DFT results

With a hybrid's calculation of manganese's light (HSE06 ΔSCF on r²SCAN+U's structure, scaled to measurement), we obtain for Ca3Ga3NbSi2O14 (P321) an energy of Mn²⁺'s emission of 2.087 eV.